First-principles data

Within r2SCAN+rVV10, Tl4SnS3 (space group P4/ncc) is found to have a DOS effective mass md* of the conduction band of 0.35 m_0, a Nc at 300 K of 5.2e+18 cm^-3, an energy separation to the next conduction band of 0.00 eV, an effective mass (holes) of 0.52 m_0, a hole density-of-states effective mass of 0.56 m_0 and a NV (300 K) of 1e+19 cm^-3.
FeBr3 (space group R-3) (P = 2 GPa) was studied in LDA, where its largest local magnetic moment (spin contribution) equals 3.713 μB. In the lab, FeBr3 (R-3) at ambient pressure shows an ordered moment of 4.9 μB (single crystal, for Fe, 4.8 K, single-crystal neutron diffraction).
Within r2SCAN, Sn2CuPdLa (space group P21/m) is found to have a Pd quadrupolar coupling magnitude of 29.1 MHz, a frequency of the uppermost Pd NQR line of 8.60 MHz, an EFG Vzz (Cu) of -1.32 ×10²¹ V/m², a ηQ(Cu) of 0.31, a Cu quadrupolar coupling magnitude of 7.02 MHz and a frequency of the uppermost Cu NQR line of 3.56 MHz.
GeBSe4 (space group I41/a) was studied in r2SCAN+rVV10, where its colour parameter L* equals 50, its CIE 1976 a* coordinate equals -1, its b* value equals -6 and its CIELAB chroma C* equals 6.
Within r2SCAN, BaNpO4(OH)·H2O (space group P-1) is found to have a heat of formation of -2.19 eV atom⁻¹.
Co2NbYSb2 (space group Pmn21) was studied in r2SCAN, where its average Bader charge of Y equals 1.58 e, its average Bader charge of Nb equals 1.18 e, its average Bader charge of Co equals -0.78 e and its average Bader charge of Sb equals -0.60 e.
Li3AsO4 (space group I-42m) was studied in PBEsol, where its elastic constant C33 equals 94.38 GPa, its elastic constant C44 equals 57.08 GPa, its νH equals 0.270, its longitudinal sound velocity vl (polycrystalline) equals 6.109 km s⁻¹, its polycrystalline transverse sound velocity equals 3.431 km s⁻¹ and its Debye temperature (elastic) equals 520.3 K.
Within r2SCAN+rVV10, RbK2LaCl6 (space group R3) is found to have an E_hull of 71 meV atom⁻¹, a cohesive energy of 3.96 eV atom⁻¹ and a volumetric mass density of 2.45 g cm⁻³.
P-type conduction in PdFeHf2Sb2 (space group I-42d) was studied in r2SCAN + SOC (remark: The undoped crystal's own electrons and holes change the coefficient by 10 μV/K or more up to 10¹⁹ per cm³ at 900 K, and the second set's often at heavier doping and lower temperature too. Those values hang on the gap, and on giving electrons and holes the same relaxation time. HSE06 gives these bands a gap of 1.20 eV), where its peak relaxation-time-normalized power factor at 300 K equals 26 ×10¹⁰ W/(m K² s), its peak relaxation-time-normalized power factor at 600 K equals 56 ×10¹⁰ W/(m K² s) and its peak relaxation-time-normalized power factor at 900 K equals 69 ×10¹⁰ W/(m K² s).
Within r2SCAN with HSE06 band edges, a missing beryllium atom in BeZn3Se4 (space group I-42m) is found to have a number of unpaired electrons per defect of charge +3 of 1, a number of unpaired electrons per defect of charge 0 of 0.00, a number of unpaired electrons per defect of charge -1 of 1 and a number of unpaired electrons per defect of charge -2 of 0.00.
Within PET-OMat-S (machine-learned potential), Ga2Ag2S3Te (space group C2) (biaxially strained by -1.5% in the (010) plane) is found to have a frequency of the lowest Γ-point optical mode (negative values denote imaginary frequencies) of 28.33 cm-1.
Within MACE-MPA-0 (machine-learned potential), Cu substituting for Ga in Ba5Ga2Al3Sn (space group P-6m2) (1 in 6) is found to have a substitution energy E_sub of 0.83 eV.
Within r2SCAN+rVV10, SiGe(110) [F-43m] covered by MgAl2C2(10-11) [P-3m1] is found to have an ideal work of separation of 0.98 J/m2, a minimum distance across the interface d_min of 2.51 Å and an interface dipole potential of -1.45 eV.
Al2NaAgTe4 (space group I-4) was studied in PET-OMat-S (machine-learned potential), where its frequency of the lowest Γ-point optical mode (negative values denote imaginary frequencies) equals 27.80 cm-1.
SrZnC2O6 (space group R-3) (+1.5% biaxial strain in the (10-10) plane, other dimensions held) was studied in PBEsol (remark: without LO-TO splitting), where its ω_max(Γ) equals 1391 cm-1.
GaZn2CuSe4 (space group R3m) was studied in r2SCAN (remark: without LO-TO splitting), where its ω_max(Γ) equals 258 cm-1.